Simulation summary

| Crystal | Symmetry | System | Functional | Remark | Result | lab value |
|---|---|---|---|---|---|---|
| alpha″-Fe8N | - | - | DFT (PBE) | - | maximum local magnetic moment 2.85 Bohr magnetons; saturation magnetic polarisation Js 2.23 T; abs(P(EF)) 6 %; energy of the lowest non-ferromagnetic order relative to the ferromagnetic state 100 meV per magnetic atom | ordered moment 2.8 μB (α'', powder, for Fe, 298 K, average over Fe sites, approximate, neutron diffraction), saturation magnetisation 2.3 T (α'' tetragonal, bulk) |
| PtS2 | - | atomically thin sheet | DFT (PBE) | - | frequency of the lowest Γ-point optical mode (negative values denote imaginary frequencies) 286.5 cm^-1 | - |
| B11 TiAu | P4/nmm | - | DFT (PBEsol) | - | DOS within ~0.2 eV of EF 0.523 states/eV per atom; mean magnitude of the group velocity on the Fermi surface 4.248 10⁵ m/s; Hill-averaged shear modulus GH 71.66 GPa; E_VRH 187.4 GPa; C11 209.1 GPa; C12 140.5 GPa | - |
| TiN | - | +1% axial strain in the [111] direction | SevenNet-l3i5 (machine-learned potential) | - | mean atomic volume 9.6 Å3/atom | unstrained TiN (Fm-3m): volume 9.49 Å³/atom (diffraction) |
| orthorhombic Li3SbS4 | No. 31 | - | r2SCAN meta-GGA | - | hydrostatic piezoelectric charge coefficient 0.8 pC/N; minimum principal converse piezoelectric coefficient d with the field along the polar axis -4.2 pC/N; max. piezoelectric shear coefficient d_shear 10.7 pC/N; maximum thickness-shear mode (TSM) coupling k² 3.3 % | - |
| LaBiTe | P4/nmm | - | r2SCAN+rVV10 | - | crystal density 8.09 g cm⁻³; signed distance to the hull of all other phases (positive above) -93 meV per atom; atomization energy per atom 4.53 eV atom⁻¹; density of states at the Fermi energy 0.14 per eV per atom | - |
| zinc-blende HgSe | - | - | DFT (PBE) | - | mean atomic volume 31.0 Å3/atom | volume 28.15 Å³/atom (diffraction) |
| cubic V2ReRu | No. 225 | - | r2SCAN meta-GGA | - | maximum local magnetic moment 0.44 Bohr magnetons; saturation magnetic polarisation Js 0.14 T; abs(P(EF)) 56 %; energy of the lowest non-ferromagnetic order relative to the ferromagnetic state 5 meV per magnetic atom | - |
| BAsO3 | P213 | - | r2SCAN, of the electrons alone, at long wavelengths | - | optical refractive index 1.453; n_max − n_min 0.000 | - |
| Ca2MgWO6 | Fm-3m | - | r2SCAN meta-GGA | doubtful | electron effective mass 1.12 m_e | - |
| monoclinic CsZnSiTe3 | No. 12 | - | DFT (PBEsol) | - | mean atomic volume 33.4 Å3/atom | - |
| rock-salt NaF | - | uniaxial ε_[111] = +2%, ε⊥ = 0 | r2SCAN+D3(BJ) | - | strain energy 1.035 meV per atom; stress along the uniaxial loading direction (positive for tension) 1.794 GPa | - |
| orthorhombic Ni2Bi6I3 | No. 44 | - | r2SCAN+rVV10 | - | E_f -0.12 eV atom⁻¹ | - |
| CsPt2S3 | R-3m | - | r2SCAN+rVV10 | - | mean atomic volume 25.2 Å3/atom | - |
| In2PSb | - | - | golden rule with model ε(q) on k·p from HSE with spin-orbit coupling, exact exchange interpolated by composition | - | log10 of the direct Auger recombination coefficient for electrons -26.57 cm⁶/s; log₁₀ Cp (direct Auger) -26.04 cm⁶/s | - |
| tetragonal LaOBiS2 | - | atomically thin sheet, 2 layers thick | PBE+D3(BJ) | - | cleavage energy Ecl 0.70 J/m^2 | - |
| trigonal GaAlN2 | No. 156 | biaxial ε∥ = +1%, (11-20) plane | r2SCAN meta-GGA | - | mean atomic volume 11.1 Å3/atom | - |
| GdScTa2B6 | Pmc21 | - | r2SCAN meta-GGA | - | elastic shear modulus 179 GPa; modulus of elasticity 418 GPa | - |
| monoclinic LaSBr | No. 14 | - | r2SCAN meta-GGA | - | crystal density 4.61 g cm⁻³; signed distance to the hull of all other phases (positive above) -15 meV per atom; atomization energy per atom 5.19 eV atom⁻¹ | LaSBr (CeSI type, orthorhombic, Pbca): density 4.72 g/cm³ (X-ray density) |
| tetragonal Li2ScInO4 | No. 119 | - | DFT (PBEsol) | - | static εr 25.2 | - |
| Li2ZrSb2 | P-3m1 | - | r2SCAN meta-GGA | - | crystal density 5.02 g cm⁻³; signed distance to the hull of all other phases (positive above) 25 meV per atom; atomization energy per atom 3.50 eV atom⁻¹; density of states at the Fermi energy 0.16 per eV per atom | - |
| trigonal YLuAl2O6 | No. 164 | - | DFT-LDA | - | hole effective mass mh* harmonically averaged over directions 1.272 m_e | - |
| tetragonal CoCr5S8 | No. 119 | - | r2SCAN meta-GGA | - | energy of the lowest non-ferromagnetic order relative to the ferromagnetic state -47 meV per magnetic atom | - |
| orthorhombic MnPoO3 | No. 62 | - | r2SCAN meta-GGA | - | crystal density 8.02 g cm⁻³; signed distance to the hull of all other phases (positive above) 144 meV per atom; atomization energy per atom 4.20 eV atom⁻¹ | - |